| crystal | symmetry | system | experimental value | functional | result |
|---|---|---|---|---|---|
| smithsonite (ZnCO3) | R-3c | - | linear thermal expansion coefficient = 23.51 10⁻⁶/K (calcite type, along c, 298 K), heat capacity = 79.71 J/(mol K) (smithsonite, 298 K), standard entropy = 82.4 J/(mol K) (smithsonite, 298 K) | PET-OMAD-S (machine-learned potential) | lowest ω_opt(Γ) (< 0 if imaginary) 141.7 cm-1; mean linear thermal expansivity at 300 K 9.637 ppm/K; Grüneisen parameter at 300 K 1.261; constant-pressure heat capacity at 300 K 79.95 J/(mol K); entropy at 298.15 K 81.55 J/(mol K) |
| fluorite CdF2 | Fm-3m | at 2.5 GPa | CdF2 (Fm-3m) at ambient pressure: Grüneisen parameter = 2.45, heat capacity = 66.9 J/(mol K) (298.15 K), standard entropy = 77.4 J/(mol K) (single crystal, 298 K); CdF2 (fluorite, Fm-3m) at ambient pressure: linear thermal expansion coefficient = 22 10⁻⁶/K (single crystal, 295 K) | PET-OMAD-S (machine-learned potential) | lowest ω_opt(Γ) (< 0 if imaginary) 232.2 cm-1; mean linear thermal expansivity at 300 K 17.54 ppm/K; Grüneisen parameter at 300 K 2.160; constant-pressure heat capacity at 300 K 69.18 J/(mol K); entropy at 298.15 K 82.20 J/(mol K) |
| C₃NbTaTi | I4mm, #107 | - | - | PET-OMAD-S (machine-learned potential) | lowest ω_opt(Γ) (< 0 if imaginary) 146.1 cm-1; mean linear thermal expansivity at 300 K 5.534 ppm/K; Grüneisen parameter at 300 K 1.627; constant-pressure heat capacity at 300 K 109.26 J/(mol K); entropy at 298.15 K 106.62 J/(mol K) |
| MgS₃Ti | R-3, #148 | - | - | PET-OMAD-S (machine-learned potential) | lowest ω_opt(Γ) (< 0 if imaginary) 98.74 cm-1; mean linear thermal expansivity at 300 K 11.80 ppm/K; Grüneisen parameter at 300 K 1.355; constant-pressure heat capacity at 300 K 114.15 J/(mol K); entropy at 298.15 K 137.75 J/(mol K) |
| hexagonal lanthanum oxysulfide (La2O2S) | - | - | linear thermal expansion coefficient = 3 10⁻⁶/K (hexagonal, single crystal, in the basal plane), linear thermal expansion coefficient = 6 10⁻⁶/K (hexagonal, single crystal, along c) | PBEsol | lowest ω_opt(Γ) (< 0 if imaginary) 105.8 cm-1; mean linear thermal expansivity at 300 K 9.007 ppm/K; linear thermal expansion coefficient perpendicular to the c axis at 300 K 8.506 ppm/K; c-axis coefficient of thermal expansion (CTE) at 300 K 10.01 ppm/K; Grüneisen parameter at 300 K 1.528; constant-pressure heat capacity at 300 K 111.50 J/(mol K) |
| Nb3Sb | Pm-3n | - | Nb0.75Sb0.25 (alloy, Pm-3n): heat capacity = 24.45 J/(mol K) (300 K, heat-pulse calorimetry) | PBEsol | lowest ω_opt(Γ) (< 0 if imaginary) 112.2 cm-1; mean linear thermal expansivity at 300 K 6.955 ppm/K; Grüneisen parameter at 300 K 1.772; constant-pressure heat capacity at 300 K 96.60 J/(mol K); entropy at 298.15 K 126.76 J/(mol K) |
| alpha-beryllium sulfate (BeSO4) | - | - | heat capacity = 20.8 cal/(mol K) (273 to 373 K, mean over the range), standard entropy = 77.9 J/(mol K) (α, tetragonal, 298 K) | PBEsol | lowest ω_opt(Γ) (< 0 if imaginary) 170.2 cm-1; linear thermal expansion coefficient perpendicular to the c axis at 300 K 23.98 ppm/K; Grüneisen parameter at 300 K 0.629; constant-pressure heat capacity at 300 K 86.52 J/(mol K); entropy at 298.15 K 79.68 J/(mol K) |
| thallium bismuth sulfide (TlBiS2) | R-3m, #166 | - | - | PET-OMAD-S (machine-learned potential) | lowest ω_opt(Γ) (< 0 if imaginary) 42.19 cm-1; mean linear thermal expansivity at 300 K 24.32 ppm/K; Grüneisen parameter at 300 K 2.030; constant-pressure heat capacity at 300 K 100.72 J/(mol K); entropy at 298.15 K 181.40 J/(mol K) |
| osmium (Os) | P6₃/mmc, #194 | at 6 GPa | Os (P63/mmc) at ambient pressure: linear thermal expansion coefficient = 5.9 10⁻⁶/K (along c, 293 K); Os (close-packed, P63/mmc) at ambient pressure: Grüneisen parameter = 2; Os (hcp, P63/mmc) at ambient pressure: linear thermal expansion coefficient = 4.9 10⁻⁶/K (in the basal plane), heat capacity = 24.7 J/(mol K) (273 K); Os (hexagonal, P63/mmc) at ambient pressure: linear thermal expansion coefficient = 4.6 10⁻⁶/K (298 K) | PBEsol | lowest ω_opt(Γ) (< 0 if imaginary) 171.9 cm-1; mean linear thermal expansivity at 300 K 4.352 ppm/K; linear thermal expansion coefficient perpendicular to the c axis at 300 K 3.872 ppm/K; c-axis coefficient of thermal expansion (CTE) at 300 K 5.310 ppm/K; Grüneisen parameter at 300 K 2.087; constant-pressure heat capacity at 300 K 24.09 J/(mol K) |
| CdSe₂Sn | R-3m, #166 | - | - | PET-OMAD-S (machine-learned potential) | lowest ω_opt(Γ) (< 0 if imaginary) 71.97 cm-1; mean linear thermal expansivity at 300 K 20.75 ppm/K; Grüneisen parameter at 300 K 2.217; constant-pressure heat capacity at 300 K 101.92 J/(mol K); entropy at 298.15 K 186.20 J/(mol K) |
| PtRu₂ | P-3m1, #164 | - | - | PBEsol | lowest ω_opt(Γ) (< 0 if imaginary) 83.56 cm-1; mean linear thermal expansivity at 300 K 6.888 ppm/K; linear thermal expansion coefficient perpendicular to the c axis at 300 K 7.582 ppm/K; c-axis coefficient of thermal expansion (CTE) at 300 K 5.497 ppm/K; Grüneisen parameter at 300 K 2.253; constant-pressure heat capacity at 300 K 73.83 J/(mol K) |
| zincite (zinc oxide) (ZnO) | - | - | linear thermal expansion coefficient = 4 10⁻⁶/K (average coefficient), Grüneisen parameter = 0.814 (zincite, 298 K), heat capacity = 40.2 J/(mol K) (wurtzite, 298 K), standard entropy = 43.9 J/(mol K) (wurtzite) | PBEsol | lowest ω_opt(Γ) (< 0 if imaginary) 94.85 cm-1; mean linear thermal expansivity at 300 K 3.496 ppm/K; Grüneisen parameter at 300 K 0.541; constant-pressure heat capacity at 300 K 40.32 J/(mol K); entropy at 298.15 K 45.24 J/(mol K) |
| Cd₃Pd₂ | P-3m1, #164 | - | - | PET-OMAD-S (machine-learned potential) | lowest ω_opt(Γ) (< 0 if imaginary) 81.69 cm-1; mean linear thermal expansivity at 300 K 16.83 ppm/K; Grüneisen parameter at 300 K 2.408; constant-pressure heat capacity at 300 K 125.55 J/(mol K); entropy at 298.15 K 216.40 J/(mol K) |
| D022 niobium trialuminide (NbAl3) | - | - | - | PBEsol | lowest ω_opt(Γ) (< 0 if imaginary) 174.4 cm-1; mean linear thermal expansivity at 300 K 8.718 ppm/K; linear thermal expansion coefficient perpendicular to the c axis at 300 K 8.163 ppm/K; c-axis coefficient of thermal expansion (CTE) at 300 K 9.829 ppm/K; Grüneisen parameter at 300 K 1.509; constant-pressure heat capacity at 300 K 88.48 J/(mol K) |
| AlRuTi₂ | P4/mmm, #123 | - | - | PBEsol | lowest ω_opt(Γ) (< 0 if imaginary) 173.9 cm-1; mean linear thermal expansivity at 300 K 10.25 ppm/K; Grüneisen parameter at 300 K 1.893; constant-pressure heat capacity at 300 K 94.80 J/(mol K); entropy at 298.15 K 112.68 J/(mol K) |
| Al₂GaP₃ | I-4m2, #119 | - | - | PBEsol | lowest ω_opt(Γ) (< 0 if imaginary) 107.1 cm-1; mean linear thermal expansivity at 300 K 3.537 ppm/K; Grüneisen parameter at 300 K 0.532; constant-pressure heat capacity at 300 K 126.42 J/(mol K); entropy at 298.15 K 137.82 J/(mol K) |
| CdZn2O3 | I-4m2 | - | - | PET-OMAD-S (machine-learned potential) | lowest ω_opt(Γ) (< 0 if imaginary) 73.41 cm-1; mean linear thermal expansivity at 300 K 3.238 ppm/K; Grüneisen parameter at 300 K 0.477; constant-pressure heat capacity at 300 K 123.96 J/(mol K); entropy at 298.15 K 150.60 J/(mol K) |
| α-AlF3 | R-3c | - | heat capacity = 75.1 J/(mol K) (298 K) | PBEsol | lowest ω_opt(Γ) (< 0 if imaginary) 97.58 cm-1; mean linear thermal expansivity at 300 K 20.41 ppm/K; linear thermal expansion coefficient perpendicular to the c axis at 300 K 29.35 ppm/K; c-axis coefficient of thermal expansion (CTE) at 300 K 2.533 ppm/K; Grüneisen parameter at 300 K 0.713; constant-pressure heat capacity at 300 K 75.92 J/(mol K) |
| wurtzite boron phosphide (BP) | P6₃mc, #186 | - | BP (F-43m): linear thermal expansion coefficient = 2.9 10⁻⁶/K (300 K), linear thermal expansion coefficient = 2.9 10⁻⁶/K (293 K); BP (zincblende, F-43m): linear thermal expansion coefficient = 2.94 10⁻⁶/K, heat capacity = 30.25 J/(mol K) (298.15 K) | PET-OMAD-S (machine-learned potential) | lowest ω_opt(Γ) (< 0 if imaginary) 189.8 cm-1; mean linear thermal expansivity at 300 K 2.752 ppm/K; linear thermal expansion coefficient perpendicular to the c axis at 300 K 1.877 ppm/K; c-axis coefficient of thermal expansion (CTE) at 300 K 4.502 ppm/K; Grüneisen parameter at 300 K 0.616; constant-pressure heat capacity at 300 K 30.24 J/(mol K) |
| platinum(II) sulfide (PtS) | P4₂/mmc, #131 | at 7.5 GPa | PtS (P42/mmc) at ambient pressure: standard entropy = 55.1 J/(mol K) (298 K); PtS (cooperite (B17), P42/mmc) at ambient pressure: heat capacity = 43.4 J/(mol K) (298 K) | PBEsol | lowest ω_opt(Γ) (< 0 if imaginary) 108.5 cm-1; mean linear thermal expansivity at 300 K 1.895 ppm/K; c-axis coefficient of thermal expansion (CTE) at 300 K 4.643 ppm/K; Grüneisen parameter at 300 K 0.463; constant-pressure heat capacity at 300 K 42.38 J/(mol K); entropy at 298.15 K 54.90 J/(mol K) |
| MgSe₂Zn | P3m1, #156 | - | - | PET-OMAD-S (machine-learned potential) | lowest ω_opt(Γ) (< 0 if imaginary) 47.32 cm-1; mean linear thermal expansivity at 300 K 5.378 ppm/K; linear thermal expansion coefficient perpendicular to the c axis at 300 K 7.699 ppm/K; c-axis coefficient of thermal expansion (CTE) at 300 K 0.735 ppm/K; Grüneisen parameter at 300 K 0.534; constant-pressure heat capacity at 300 K 93.64 J/(mol K) |
| GaInN₂ | P-4m2, #115 | - | - | PBEsol | lowest ω_opt(Γ) (< 0 if imaginary) 146.0 cm-1; mean linear thermal expansivity at 300 K 4.051 ppm/K; Grüneisen parameter at 300 K 0.817; constant-pressure heat capacity at 300 K 75.52 J/(mol K); entropy at 298.15 K 79.24 J/(mol K) |
| C₂WZr | P-6m2, #187 | - | - | PBEsol | lowest ω_opt(Γ) (< 0 if imaginary) 166.0 cm-1; mean linear thermal expansivity at 300 K 4.850 ppm/K; linear thermal expansion coefficient perpendicular to the c axis at 300 K 4.494 ppm/K; c-axis coefficient of thermal expansion (CTE) at 300 K 5.563 ppm/K; Grüneisen parameter at 300 K 1.675; constant-pressure heat capacity at 300 K 72.88 J/(mol K) |
| BPbTi₃ | Pm-3m, #221 | - | - | PBEsol | lowest ω_opt(Γ) (< 0 if imaginary) 134.4 cm-1; mean linear thermal expansivity at 300 K 8.188 ppm/K; Grüneisen parameter at 300 K 1.450; constant-pressure heat capacity at 300 K 109.10 J/(mol K); entropy at 298.15 K 138.85 J/(mol K) |